Computed values

| Compound | Space group | Case | Theory | Remark | Result | observed |
|---|---|---|---|---|---|---|
| Al₂InNAs₂ | Cm | - | LDA | - | formation energy from the elements -0.50 eV per atom | - |
| Ba₂MgB₂O₆ | R3̄m | - | r²SCAN | - | magnitude of the Mg quadrupole coupling constant 1.16 MHz; frequency of the uppermost Mg NQR line 0.349 MHz; EFG tensor eigenvalue V_zz for B 2.65 ×10²¹ V/m²; asymmetry parameter η of the B EFG tensor 0.00; magnitude of the B quadrupole coupling constant 2.60 MHz; frequency of the uppermost B NQR line 1.30 MHz | - |
| AlGa₄As₂Sb₃ | Imm2 | - | HSE06 | - | calculated VBM–CBM gap 0.84 eV | - |
| Gd₂GeCl₂ | P3̄m1 | - | r2SCAN+rVV10 | - | mean Gd on-site force constant 114 N/m; mean Ge on-site force constant 124 N/m; mean Cl on-site force constant 54 N/m | - |
| Ti₂PuBa₃O₉ | P3̄m1 | - | r²SCAN | - | in-plane (ab) electron effective mass 15 mₑ; electron effective mass m_e* along the c direction 9.8 mₑ | - |
| HfGa₂MgO₆ | R3 | -1.5% uniaxial strain along [0001] | LDA | - | calculated minimum direct band gap 3.740 eV | - |
| AlScF₆ | R3̄ | - | r²SCAN | - | shortest Al–F distance 1.80 Å; shortest Sc–F distance 2.01 Å | - |
| Ga₂ZnO₄ | Imma | (110) surface plane, top layer a half-occupied layer of Ga, then ZnGaO₄, from the bulk band edges | HSE06 | - | VBM depth below vacuum 7.27 eV | - |
| Rb2HgF4 | I4/mmm | - | r²SCAN | - | wavenumber of the most intense infrared band 379 cm-1; intensity of the strongest infrared line 404 km/mol; total infrared intensity 1225 km/mol; wavenumber of the highest-lying longitudinal polar phonon 424 cm-1 | - |
| As₂SeS₂ | Pmn2₁ | window: 150 450 | HSE06+D3 | - | Raman shift of the strongest line from 150 to 450 cm⁻¹ calculated with HSE06 264 cm-1; dS/dΩ of the strongest Raman line within 150–450 cm⁻¹ (HSE06) 4083.3 10⁻⁹ per cm and steradian; sum of HSE06 scattering efficiencies of all Raman peaks from 150 to 450 cm⁻¹ excluding longitudinal optical phonons 12709.3 10⁻⁹ per cm and steradian; area of the most intense Raman band in the 150–450 cm⁻¹ range as a percentage of the full-spectrum area (HSE06) 27 %; highest Γ-point phonon frequency without LO–TO splitting (HSE06) 400 cm-1 | - |
| AuCuSi₃ | Pmma | no spin | r²SCAN | - | formation energy from the elements 0.05 eV per atom | - |
| Rh₃Ca₂Si | R3̄m | - | r²SCAN | - | D_calc 6.76 g/cm3; energy relative to the most stable decomposition products -13 meV/atom; cohesive energy (E_coh) 4.93 eV per atom; total DOS at the Fermi energy 0.43 per eV per atom | - |
| amorphous Al₂O₃-SiO₂ (37.9 mol% Al₂O₃, balance SiO₂) | - | - | r2SCAN+rVV10 | a learned potential made the glass; this method failed its lab check; its conductivities tend to be low | AF thermal conductivity at 100 K 0.473 W m⁻¹ K⁻¹; AF thermal conductivity at 150 K 0.694 W m⁻¹ K⁻¹; AF thermal conductivity at 200 K 0.856 W m⁻¹ K⁻¹; AF thermal conductivity at 250 K 0.975 W m⁻¹ K⁻¹; AF thermal conductivity at 400 K 1.18 W m⁻¹ K⁻¹; AF thermal conductivity at 500 K 1.25 W m⁻¹ K⁻¹ | - |
| BiAgS₂ | R3̄m | - | r2SCAN+SOC | The undoped crystal's own electrons and holes change the coefficient by 10 μV/K or more up to 10¹⁹ per cm³ at 600 K and up to 10²⁰ at 900 K, and the second set's often at heavier doping and lower temperature too. Those values hang on the gap, and on giving electrons and holes the same relaxation time. r2SCAN usually makes a gap too narrow. HSE06 gives these bands a gap of 0.67 eV | carrier concentration n = p in the undoped material at 300 K 1.4e+16 cm⁻³; carrier concentration n = p in the undoped material at 600 K 2e+18 cm⁻³; carrier concentration n = p in the undoped material at 900 K 1.5e+19 cm⁻³ | - |
| InRhSc₄ | F4̄3m | - | r²SCAN | - | formation energy from the elements -0.59 eV per atom | - |
| LaNiPdGe2 | P4/nmm | - | r²SCAN | - | Re(ε) at 633 nm -0.14; imaginary part of the dielectric function at 633 nm 12 | - |
| Ag₂ZrY₃ | P4/mmm | - | r²SCAN | - | intraband plasma frequency 3.09 eV; Fermi velocity v_F (rms) 3.40 ×10⁵ m/s; ρ_0 × λ 18.8 ×10⁻¹⁶ Ω m²; minimum plasma energy ħω_p 2.77 eV; Drude plasma energy (maximum over directions) 3.23 eV; figure of merit ρλ along the optimal transport axis 17.6 ×10⁻¹⁶ Ω m² | - |
| ZnTl₂KF₅ | Immm | - | r2SCAN shifted to the HSE06 gap | - | long-wavelength refractive index 1.77; optical permittivity ε_opt 3.14; real refractive index (589 nm) 1.81; optical birefringence (λ → ∞) 0.047; double refraction for 589 nm light 0.060; Abbe number (ν_d) 25 | - |
| Ag₄Sc | I4/m | - | r²SCAN | - | atomic volume 17.8 A^3/atom | volume = 17.58 Å³/atom (diffraction) |
| ZnCaP₂O₇ | P2₁/c | - | HSE06 | - | calculated VBM–CBM gap 6.67 eV | - |
| ZnPtBa | P6̄m2 | - | r²SCAN | - | calculated VBM–CBM gap 0.00 eV | - |
| AlNiCuTi | F4̄3m | - | r²SCAN | doubtful | mixing energy relative to TiCu₂Al and TiNi₂Al in the Fm3̄m structure -14.01 meV/atom | - |
| TiRuP | P-62m | (11-21) surface, ending in 2 P over 2 Ti | r²SCAN | - | WF 4.23 eV | - |
| In₂CaO₄ | Fd3̄m | - | LAK | - | calculated minimum direct band gap 2.792 eV | In2CaO4 (Pnma): band gap = 3.2 eV (powder, approximate, RuO2-loaded photocatalyst) |